DFT results

We ran PBEsol on MgAg₂In in Fm3̄m and found that its cell volume per atom is 18 Å³ per atom. We ran r²SCAN+rVV10 on KCu₂O₄ in C2/m and found that its cell volume per atom is 15 Å³ per atom. When TaVGe in P3m1 is calculated with PBEsol, the cell volume per atom is 16 Å³ per atom. We ran r²SCAN on Ta₂WH₂ in I4/mmm and found that its cell volume per atom is 12 Å³ per atom. We ran AM05 on KLiSe in P4/nmm and found that its cell volume per atom is 24 Å³ per atom. In experiments on it, the volume is 24.62 Å³/atom (diffraction). We ran r²SCAN on ordered BaAlGe₀.₅Si₀.₅ in Pmm2 and found that its cell volume per atom is 28 Å³ per atom. We ran r²SCAN on Li2NiPb in F-43m and found that its cell volume per atom is 15 Å³ per atom. When GaSb is calculated with PBE+D3(BJ), the cell volume per atom is 29 Å³ per atom. When Th₄C₃P in Pm3̄m is calculated with PBEsol, the cell volume per atom is 20 Å³ per atom. When Ca₂SiB₂O₇ in P2₁ is calculated with r²SCAN, the cell volume per atom is 10 Å³ per atom. When Ca2SiB2O7 (P-421m) is measured, the volume is 10.19 Å³/atom (diffraction). We ran rev-vdW-DF2 on alpha-BiB₃O₆ in C2 and found that its cell volume per atom is 11 Å³ per atom. Experiment gives it a volume of 11.13 Å³/atom (diffraction). When ordered Hf₀.₅Ti₀.₅B₂ in Pmmm is calculated with LDA, the cell volume per atom is 9 Å³ per atom.